Computed values

When tetragonal Ni9Si4B2 (space group I-42m) is calculated with DFT (r2SCAN), the unscreened plasma energy of free electrons is 3.02 eV, the least unscreened plasma energy over polarisations is 2.07 eV, the lowest plasmon is 21.40 eV, the sunlight absorbed by an opaque piece is 46 %, the daylight through a 10 nm film is 25 % and the width of hyperbolic range is 0.00 eV. When rhombohedral Pt2RhSc4 (space group R-3m) is calculated with DFT (r2SCAN), the states at the Fermi level per eV per atom of its element (Sc 3d) is 0.35, the states at the Fermi level per eV per atom of its element (Rh 4d) is 0.084 and the states at the Fermi level per eV per atom of its element (Pt 5d) is 0.050. When trigonal ScInN2 (space group P-3m1) is calculated with DFT (r2SCAN), the energy of formation is -1.02 eV/atom. We ran DFT (r2SCAN) on orthorhombic Mn5Ge (space group Cmmm) and found that its bulk modulus is 73 GPa. When tetragonal AlRh5Mn2B2 (space group P4/mbm) is calculated with DFT (r2SCAN), the largest spin moment within a sphere is 4.07 μB and the best other order less best altermagnet is -44 meV per magnetic atom. When a neutral B interstitial in CaMn2NAs (space group Cmcm) (30-atom cell) is calculated with DFT (r2SCAN), the net spin moment of the cell is 1 μB and the largest spin moment on one atom is 3.325 μB. We ran DFT-PBEsol on tetragonal Pt2IrW3 (space group P4/mmm) and found that its lowest optical phonon at the zone centre (negative if imaginary) is 74.98 cm⁻¹, its resistivity from phonons at 300 K (in the basal plane) is 18.31 μΩ cm, its resistivity from phonons at 300 K (along c) is 51.18 μΩ cm, its electron-phonon coupling constant λ is 0.701 and its electrons' mean free path at 300 K is 5.934 nm. We ran r²SCAN with HSE06 band edges on a Eu atom occupying a Ca lattice site (EuCa) in monoclinic Hf4CaSr3O12 (space group Pm) (remark: Its formation energy is below zero at every Fermi level, so either the crystal takes up this defect in bulk, or a competing phase that would limit it isn't listed) and found that its transition level above valence band (+1/0) is 3.05 eV and its transition level below conduction band (+1/0) is 2.86 eV. We ran DFT (r2SCAN) on hexagonal Zn3Au2Ba (space group P6/mmm) and found that its resistivity times mean free path along worst axis is 20.5 ×10⁻¹⁶ Ω m². When trigonal Hg2CdTe3 (space group P3m1) is calculated with DFT (LDA), the energy of formation is -0.14 eV/atom. When a neutral vacancy on the Ir sublattice (VIr) (12-fold site) in tetragonal Ir3HfY2 (space group P4/mmm) (24-atom cell) is calculated with vdW-DF-cx, the density of states within about 0.4 eV of the Fermi level is 0.585 states/eV per atom. When Hf3Zr3CoSb2 (space group P-62m) is calculated with DFT (r2SCAN), the lattice constant a is 7.738 Å, the lattice constant c is 3.617 Å, the density is 9.842 g/cm³ and the mean distance to the nearest neighbour is 2.795 Å. When n-type carriers in orthorhombic SnLa3O6 (space group Cmc21) is calculated with r²SCAN+SOC (remark: The undoped crystal's own electrons and holes change the coefficient by 10 μV/K or more up to 10²⁰ per cm³ at 300 K, up to 10²⁰ at 600 K and up to 10²¹ at 900 K, and the second set's often at heavier doping and lower temperature too. Those values, of which some even have their sign reversed, hang on the overlap, and on giving electrons and holes the same relaxation time. r2SCAN can close a real gap. HSE06 gives these bands no gap), the highest power factor over relaxation time (300 K) is 0.83 ×10¹⁰ W/(m K² s) and the highest power factor over relaxation time (600 K) is 0.058 ×10¹⁰ W/(m K² s). When triclinic V2Bi3NaO10 (space group P1) is calculated with DFT (r2SCAN), the mean Bader basin volume (Na) is 8.8 Å³, the mean Bader basin volume (Bi) is 19.1 Å³, the mean Bader basin volume (V) is 7.6 Å³ and the mean Bader basin volume (O) is 15.9 Å³. When orthorhombic YOS (space group Cmce) (at 300 K) is calculated with DFT (r2SCAN), the frequency below which heat is carried in 100 nm grains (50%) is 115 cm-1 and the frequency below which heat is carried in 100 nm grains (90%) is 382 cm-1. When rhombohedral YCsSSe (space group R3m) is calculated with MS-B86bl, the volume is 31.9 Å³/atom. When ScB2 on 3C-SiC(110) is calculated with DFT (r2SCAN), the interface energy is 2.83 J/m². When Ca2NiPd3Ge4 (space group P-4m2) is calculated with DFT (r2SCAN) (remark: metallic, and in good metals electrons carry most of the heat), the bulk over shear modulus is 3.65, the longitudinal sound speed is 4.48 km/s, the transverse sound speed is 2.01 km/s, the mean sound speed is 2.26 km/s, the Debye temperature is 256 K and the minimum lattice thermal conductivity is 0.68 W/(m K). We ran r²SCAN+U on rhombohedral Ti3Ni5O12 (space group R3) and found that its shear modulus is 93 GPa and its Young's modulus is 241 GPa. When a Te atom occupying a Sb lattice site (TeSb) in monoclinic BaSb2Se4 (space group P21/c) (site 4e at 0.01 0.51 0.36) is calculated with DD-RSH-CAM, the transition level above valence band (+1/-1) is 1.00 eV and the transition level below conduction band (+1/-1) is 0.73 eV. We ran DFT (r2SCAN) on tetragonal Ir3NiLa2Sb4 (space group P-4m2) and found that its nearest neighbours (Ir–Sb) is 2.61 Å, its nearest neighbours (Ni–Sb) is 2.63 Å and its nearest neighbours (La–Ni) is 3.40 Å. When monoclinic WSeF2 (space group C2/c) is calculated with r²SCAN+U+rVV10, the energy of formation is -1.69 eV/atom. When trigonal AlGa2Ni2 (space group P-3m1) is calculated with r²SCAN+rVV10, the energy of formation is -0.51 eV/atom. When orthorhombic holmium manganite is calculated with hybrid DFT (HSE06) (remark: 4f levels left out), the calculated band gap is 1.93 eV. Experimentally, HoMnO3 (P63cm) has an optical gap of 1.35 eV (powder, absorption edge). We ran r²SCAN+rVV10 shifted to the HSE06 gap on orthorhombic TlCs3O2 (space group Pmmn) and found that its calculated onset above band gap is 0.00 eV, its onset of direct absorption at 10 per μm is 3.47 eV and its efficiency of an ideal solar cell 0.5 μm thick by direct absorption is 30.1 %. We ran hybrid DFT (HSE06) on the rhombohedral Sc7Cl12(10-10) surface (space group R3) (outermost layer Cl, subsurface Cl, Cl (out of ScCl), Sc, Cl, Sc, Cl, Cl, Sc and Sc, from the bulk band edges) and found that its surface electron affinity is 3.26 eV. We ran r²SCAN+SOC on Ra2Pb3O8 (space group C2/m) and found that its valence spin splitting is 0.00 meV, its valence spin splitting coefficient α is 0.00 eV Å, its conduction spin splitting is 0.00 meV and its conduction spin splitting coefficient α is 0.00 eV Å. When cubic PbOsNbLi (space group F-43m) (on the lattice of LiNbOsSn) is calculated with DFT (r2SCAN), the lowest optical phonon at the zone centre (negative if imaginary) is 161.2 cm⁻¹, the mean electronic relative permittivity is 23.86, the long-wavelength refractive index (mean over directions) is 4.885 and the birefringence (extraordinary less ordinary index) is 0.000. When hexagonal PdPtLa2P2 (space group P-6m2) (-1% biaxial strain in the (0001) plane) is calculated with hybrid DFT (HSE06), the lowest optical phonon at the zone centre (negative if imaginary) is 64.63 cm⁻¹. When orthorhombic Al2Ag3Sr3 (space group Pnma) is calculated with DFT (r2SCAN), the states at the Fermi level per eV per atom of its element (Sr 4d) is 0.59, the states at the Fermi level per eV per atom of its element (Ag 4d) is 0.052 and the states at the Fermi level per eV per atom of its element (Al 3p) is 0.78. When CdI2-type cobalt(II) bromide (on the r2SCAN+U+rVV10 structure) is calculated with r²SCAN with its own U and V, the spin moment of Co is 2.75 μB. As measured, it has an ordered moment of 2.86 μB (for Co, 4.2 K). We ran DFT (r2SCAN) on YCrOTe2 (space group C2/m) (at 600 K) and found that its median free path (heat carriers) is 9.2 nm, its median speed (heat carriers) is 2.0 km/s and its median lifetime (heat carriers) is 4.7 ps.